Simulation summary

We ran HSE06 hybrid DFT on Ba3CoMn2O9 in C2/m and found that its sizes of the largest moments within atomic spheres (Mn) is 2.59 μB and its sizes of the largest moments within atomic spheres (Co) is 0.95 μB. We ran HSE06 hybrid DFT on Ni2Ge3O8 in C2/m and found that its sizes of the largest moments within atomic spheres (Ni) is 1.70 μB. We ran HSE06 hybrid DFT on CdHgAg$_{2}$F$_{8}$ in F222 and found that its sizes of the largest moments within atomic spheres (Ag) is 0.63 μB. When monoclinic CrBiO$_{3}$ is calculated with HSE06 hybrid DFT, the sizes of the largest moments within atomic spheres (Cr) is 2.45 μB. Experiment gives it an ordered moment of 2.55 μB (monoclinic distorted perovskite, powder, for Cr, neutron diffraction). We ran HSE06 hybrid DFT on ZnIrTeO6 in P-31c and found that its sizes of the largest moments within atomic spheres (Ir) is 0.48 μB and its sizes of the largest moments within atomic spheres (O) is 0.11 μB. We ran HSE06 hybrid DFT on IrSrLi$_{2}$F$_{8}$ in P-1 and found that its sizes of the largest moments within atomic spheres (Ir) is 0.53 μB. We ran HSE06 hybrid DFT on NaPd(SO4)2 in C2/m and found that its sizes of the largest moments within atomic spheres (Pd) is 0.64 μB. When WMnBiO$_{6}$ in Cc is calculated with HSE06 hybrid DFT, the sizes of the largest moments within atomic spheres (Mn) is 3.32 μB. When SnMn$_{2}$O$_{4}$ in Imma is calculated with HSE06 hybrid DFT, the sizes of the largest moments within atomic spheres (Mn) is 4.24 μB. When Co$_{2}$BaF$_{6}$ in P-31m is calculated with HSE06 hybrid DFT, the sizes of the largest moments within atomic spheres (Co) is 2.66 μB. When ZrNaCs$_{2}$I$_{6}$ in C2/m is calculated with HSE06 hybrid DFT, the sizes of the largest moments within atomic spheres (Zr) is 0.67 μB. When ScFeSr$_{3}$O$_{6}$ in R-3c is calculated with HSE06 hybrid DFT, the sizes of the largest moments within atomic spheres (Fe) is 4.00 μB and the sizes of the largest moments within atomic spheres (O) is 0.11 μB.